DFT results

| Crystal | Space group | Case | experimental value | Theory | Remark | Result |
|---|---|---|---|---|---|---|
| K2MgCrF6 | I4/mmm | - | - | r2SCAN+U | - | effective density of valence states at 300 K 1.5e+21 per cm³; distance to the next valence band of its spin 1.02 eV |
| triclinic YBrCl2 | P1, no. 1 | - | - | PET-OMAD-S+D3(BJ) (machine-learned potential) | - | lowest optical phonon at the zone centre (negative if imaginary) 39.54 cm⁻¹ |
| triclinic Sm(IO3)3·2H2O | P-1, no. 2 | - | - | r2SCAN+rVV10 | - | elastic constant (C11) 93.9 GPa; elastic constant (C12) 18.4 GPa; elastic constant (C13) 19.3 GPa; elastic constant (C22) 49.5 GPa; elastic constant (C23) 9.0 GPa; elastic constant (C33) 64.3 GPa |
| monoclinic SnGeS3 | P2_1/c, no. 14 | - | band gap = 2.23 eV | PBE0 | - | calculated band gap 3.24 eV |
| monoclinic Nd2Ta2O7Cl2 | C2/m, no. 12 | at 300 K | - | r2SCAN meta-GGA | - | frequency below which heat is carried (50%) 67 cm-1; frequency below which heat is carried (90%) 223 cm-1 |
| Cs3RbCu2As2 | Pm | - | - | DFT-LDA | doubtful: it includes the strain energy of another functional's geometry | energy of formation -0.33 eV/atom |
| tetragonal CaZrSb | P4/nmm, no. 129 | - | - | HSE06 hybrid DFT | - | calculated band gap 0.00 eV |
| tetragonal Mo5As4 | I4/m, no. 87 | - | - | r2SCAN meta-GGA | - | highest mode slope 3.1 cm-1/GPa; highest mode Gruneisen parameter 1.52; least Gruneisen parameter of modes from 50 cm-1 0.1; bulk modulus 161 GPa |
| Ba3Sc4O9 | R-3 | - | - | r2SCAN shifted to the HSE06 gap | - | refractive index at long wavelengths 2.00; electronic permittivity 4.02; refractive index at 589 nm 2.04; birefringence at long wavelengths 0.056; birefringence at 589 nm 0.062; Abbe number 37 |
| monoclinic AuGeAs | C2, no. 5 | n-type carriers | - | r2SCAN+SOC | The undoped crystal's own electrons and holes change the coefficient by 10 μV/K or more up to 10¹⁹ per cm³ at 600 K and up to 10²⁰ at 900 K, and the second set's often at heavier doping and lower temperature too. Those values hang on the gap, and on giving electrons and holes the same relaxation time. r2SCAN usually makes a gap too narrow. HSE06 gives these bands a gap of 0.46 eV | Seebeck coefficient at 300 K (doping 1e+18 per cm³) -368 μV/K; Seebeck coefficient at 300 K (doping 1e+19 per cm³) -199 μV/K; Seebeck coefficient at 300 K (doping 1e+20 per cm³) -102 μV/K; Seebeck coefficient at 300 K (doping 1e+21 per cm³) -48 μV/K |
| Pd(100) on Cu2CdGeTe4(001) | - | - | - | r2SCAN+rVV10 | this method failed a lab check: work of separation | work of separation 2.29 J/m² |
| monoclinic Ni2AuZn | C2/m, no. 12 | - | - | HISS | - | density of states within about 0.4 eV of the Fermi level 0.223 states/eV per atom; spin polarisation near the Fermi level 5.46 %; largest spin moment on one atom 0.938 μB |
| Pb5SnS6 | C2/m | (010) surface, 12.5 Å film | - | vdW-DF3-opt1 | - | surface ionization energy 4.41 eV |
| tetragonal Cs2PtF4Cl2 | I4/mmm, no. 139 | -2% uniaxial strain along [001] | - | WC | - | energy relative to the unstrained cell 0.665 meV/atom; uniaxial stress, positive in tension -0.535 GPa |
| cubic RbKBi2O6 (211) | Fm-3m, no. 225 | - | - | r2SCAN meta-GGA | - | surface energy 0.85 J/m2 |
| Na3Li3Fe2(CO3)2(PO4)2 | P1 | - | - | r2SCAN+U | - | electrons per atom (filled shells, O 2p) 5.0; band centre from the valence band top (filled shells, O 2p) -4.52 eV |